AuSe in No. 12 | DFT-PBE | lattice constant a 9.692 Å | lattice constant b 3.734 Å | lattice constant c 6.423 Å | cell angle β 103.06 degrees; vs observed: a = 8.363 Å (powder X-ray diffraction, on the paper's own axes)